Simulation summary

TaMoS4 (C2/m) | DFT-PBE (remark: doubtful) | density of states N(E) averaged over approximately E_F ± 0.4 eV 0.423 states/eV per atom
ordered Zr0.5Ti0.5N (P4/mmm) | DFT (LDA) | density of states N(E) averaged over approximately E_F ± 0.4 eV 0.408 states/eV per atom | formation energy referenced to the Fm-3m phases of TiN and ZrN 89.65 meV atom⁻¹
ordered W0.5Mo0.5 (Pmm2), substitutional vanadium impurity at the W site (site 3 of 4), 1/16 substitution | DFT-PBEsol | density of states N(E) averaged over approximately E_F ± 0.4 eV 0.539 states/eV per atom
ordered Hf0.5Ti0.5H2 (P4/mmm) | TPSS | density of states N(E) averaged over approximately E_F ± 0.4 eV 0.298 states/eV per atom
Ti4CN3 (Cmmm) | revTPSS | density of states N(E) averaged over approximately E_F ± 0.4 eV 0.349 states/eV per atom
Ir3In (Pm-3m) | DFT-r2SCAN | density of states N(E) averaged over approximately E_F ± 0.4 eV 0.942 states/eV per atom
ordered Zr0.5Ti0.5C (P4/mmm) | DFT-PBEsol | density of states N(E) averaged over approximately E_F ± 0.4 eV 0.170 states/eV per atom | Hill-averaged shear modulus G_H 173.4 GPa | Hill Young's modulus E_H 420.1 GPa | max. Γ phonon freq. (computed cell) 639.8 1/cm | formation energy referenced to the Fm-3m phases of ZrC and TiC 99.18 meV atom⁻¹ | ν_VRH 0.211
CoAl (R-3m), neutral vacant Co site (Va_Co), supercell size: 32 atoms | DFT-PBEsol | density of states N(E) averaged over approximately E_F ± 0.4 eV 0.896 states/eV per atom | spin polarisation in the vicinity of the Fermi level -23.55 % | maximum local spin moment 0.719 μB
ordered W0.5Mo0.5N (Cm), neutral vacant Mo site (Va_Mo) (site 2 of 2), supercell size: 24 atoms | DFT-PBEsol | density of states N(E) averaged over approximately E_F ± 0.4 eV 0.435 states/eV per atom
RuC2 (Pmmn) | vdW-DF (remark: doubtful: it relaxed to a cell whose proportions differ from the given one's by over 8%) | density of states N(E) averaged over approximately E_F ± 0.4 eV 0.656 states/eV per atom
Nb3In (Pm-3n) | DFT-r2SCAN | density of states N(E) averaged over approximately E_F ± 0.4 eV 1.265 states/eV per atom
hexagonal NbB2 | LDA (VWN) | density of states N(E) averaged over approximately E_F ± 0.4 eV 0.331 states/eV per atom
K2PtCl6-type Rb2WCl6, neutral vacant W site (Va_W), supercell size: 36 atoms | DFT-r2SCAN (remark: doubtful) | density of states N(E) averaged over approximately E_F ± 0.4 eV 0.459 states/eV per atom
WSTe (F-43m) | DFT (LDA) | density of states N(E) averaged over approximately E_F ± 0.4 eV 0.621 states/eV per atom
ZrScRu2 (P4/mmm) | DFT-PBEsol | density of states N(E) averaged over approximately E_F ± 0.4 eV 0.502 states/eV per atom | Hill-averaged shear modulus G_H 81.40 GPa | Hill Young's modulus E_H 212.5 GPa | max. Γ phonon freq. (computed cell) 267.1 1/cm | formation energy referenced to the Pm-3m phases of ZrRu and ScRu -57.86 meV atom⁻¹ | ν_VRH 0.305
SnGe10Si (Pm) | DFT-PBE | density of states N(E) averaged over approximately E_F ± 0.4 eV 0.052 states/eV per atom
TaWGeSi3 (Amm2), substitutional Sb impurity at the Si site (Sb_Si) (next to 5 Si, 2 Ta and 3 W), 1/18 substitution | SCAN | density of states N(E) averaged over approximately E_F ± 0.4 eV 0.250 states/eV per atom
fcc Li | DFT-r2SCAN | density of states N(E) averaged over approximately E_F ± 0.4 eV 0.441 states/eV per atom | direction-averaged ω_p 6.907 eV | direction-averaged ρλ 9.575 10⁻¹⁶ Ω m² [observed: Li (Im-3m): plasma energy 6.4 eV (Drude fit to optical data)]
ordered ZrS0.25Se1.25Te0.5 (Pm) | r2SCAN+rVV10 | density of states N(E) averaged over approximately E_F ± 0.4 eV 0.343 states/eV per atom
ordered Zr0.25Ti0.75C (Pm-3m) | DFT-PBE | density of states N(E) averaged over approximately E_F ± 0.4 eV 0.166 states/eV per atom | formation energy referenced to the Fm-3m phases of ZrC and TiC 77.33 meV atom⁻¹
CoIr2Al3 (P-3m1) | DFT-PBEsol (remark: doubtful) | density of states N(E) averaged over approximately E_F ± 0.4 eV 0.338 states/eV per atom
LaGe (Cmcm) | DFT-r2SCAN | density of states N(E) averaged over approximately E_F ± 0.4 eV 0.754 states/eV per atom
Cu6GaSn (P-6m2), 1/1 SL | DFT-PBEsol | density of states N(E) averaged over approximately E_F ± 0.4 eV 0.313 states/eV per atom
ordered Ta0.8Nb0.2N (P-6m2), neutral H at an interstitial site (H_i), supercell size: 40 atoms | DFT-r2SCAN (remark: doubtful: the average over energy may be far from the value at the Fermi level itself, and can even change the other way) | density of states N(E) averaged over approximately E_F ± 0.4 eV 0.065 states/eV per atom